DFT results

r2SCAN+U run on CuNi2F6 (P42/mnm) finished: volume = 11 Å³/atom
PBEsol run on CaAgTeF (P4/nmm), ε_[001] = -1%, uniaxial finished: volume = 20 Å³/atom
PBEsol run on Ta3Ir2PdGaAlIn (Pm), ε_[001] = +1.5%, uniaxial finished: volume = 16 Å³/atom
r²SCAN run on Fe4BiSb12 (Im-3) finished: volume = 24 Å³/atom
r²SCAN run on lead metaarsenite (P2_1/c) finished: volume = 17 Å³/atom [experimental value: volume 16.76 Å³/atom (diffraction)]
r²SCAN run on KIr(PO4)2 (C2/m) finished: volume = 14 Å³/atom
r²SCAN run on Y4AuAsSe2 (P2/m), ε_[010] = +1.6%, uniaxial finished: volume = 25 Å³/atom
r²SCAN run on CeNiMg3Al (Cmcm) (remark: doubtful) finished: volume = 21 Å³/atom
MACE-MPA-0+D3(BJ) (machine-learned potential) run on CdClI (P-1), Cm ordered phase, 58% dissimilar pairs finished: volume = 31 Å³/atom
r2SCAN+rVV10 run on indium(II) sulfide (R3m) finished: volume = 23 Å³/atom [experimental value: InS (Pnnm): volume 23.29 Å³/atom (diffraction)]
HSE06 run on Mg2SiS4 (I-42m) finished: volume = 24 Å³/atom
r²SCAN run on ordered Hf0.5Zr0.5 (P-6m2), (0001) in-plane biaxial strain of +1% finished: volume = 23 Å³/atom
HISS run on NiAgTe (P4/nmm) finished: volume = 18 Å³/atom
MS-B86bl run on LiNbO3-type zinc metagermanate, (11-20) in-plane biaxial strain of -2.4% finished: volume = 9 Å³/atom
HSE06 run on CsRbIn2Br4 (C2) (remark: doubtful: it relaxed to a cell whose proportions differ from the given one's by over 8%) finished: volume = 43 Å³/atom
r²SCAN run on CuInSnS4 (I-4) finished: volume = 24 Å³/atom
PBEsol run on GeIrF6 (P3) finished: volume = 13 Å³/atom
r2SCAN+D3(BJ)-ATM+SOC run on Hf2TiSe4Te2 (C2/m) finished: volume = 26 Å³/atom
r2SCAN+rVV10 run on C18H14N4OS (P2_1) finished: volume = 10 Å³/atom
r²SCAN run on BaNi2P8 (Imm2) finished: volume = 20 Å³/atom
r²SCAN run on CsPb2F7 (Cmmm) finished: volume = 19 Å³/atom
r²SCAN run on Ca2LaTaO6 (R-3), at 20 GPa finished: volume = 13 Å³/atom
PET-OMat-S (machine-learned potential) run on HgMoN2 (P63mc) finished: volume = 13 Å³/atom
r²SCAN run on Mn3Ge2Sb8 (R-3) finished: volume = 26 Å³/atom
r²SCAN run on germanium monophosphide (R3m) finished: volume = 23 Å³/atom [experimental value: GeP (C2/m): volume 20.75 Å³/atom (90 K, diffraction)]
MACE-MPA-0 (machine-learned potential) run on ruthenium oxide (P4_2/mnm) finished: volume = 11 Å³/atom [experimental value: volume 10.45 Å³/atom (diffraction)]
r2SCAN+rVV10 run on Sn2WO5 (P2_1/c) finished: volume = 16 Å³/atom
HSE06 run on ordered Hf0.25Ti0.75O2 (Immm) finished: volume = 11 Å³/atom
r²SCAN run on Ti2Ta4Nb5 (P-1) finished: volume = 18 Å³/atom
r²SCAN run on Ca2MgRuO6 (C2/m) finished: volume = 11 Å³/atom
r²SCAN run on Y2ScGaN4 (Cmmm) finished: volume = 13 Å³/atom
r²SCAN run on SrCu4SbP2 (P4/mmm) finished: volume = 18 Å³/atom